When NaSbTe2 (alloy, Fm-3m) is measured, the band gap is 0.47 eV. When NaSbTe2 (cubic, Fm-3m) is measured, the density is 5.24 g/cm³ (calculated from lattice parameters; quenched, metastable).
Task: estimate the HSE06+D3 result for NaSbTe2 (space group R-3m).
Answer: computed lowest direct bandgap 1.46 eV, computed Eg (with SOC) 0.99 eV, calculated density 5.70 g/cm³ and energy above the convex hull of competing phases -27 meV/atom